Calculated properties

Pb2As2S3Po2 (P-3m1) / rev-vdW-DF2 / volume per atom: 27 Å3/atom
Si2GeSSe5 (P3m1) / r²SCAN+rVV10 / volume per atom: 22 Å3/atom
CePt (Cmcm) / B3LYP / volume per atom: 26 Å3/atom [observed: volume = 23.78 Å³/atom (diffraction)]
Ag5GaAl (Cmcm) / DFT-r2SCAN / volume per atom: 17 Å3/atom
LuPtH (P63/mmc) / r²SCAN+rVV10 / volume per atom: 15 Å3/atom
KNiO2 (I-42d) / DFT-r2SCAN / volume per atom: 15 Å3/atom
CoNi4Pt7 (P-1) / DFT-r2SCAN / volume per atom: 14 Å3/atom
Ti2InAl3 (Cmmm) / PET-OMat-S (machine-learned potential) / volume per atom: 17 Å3/atom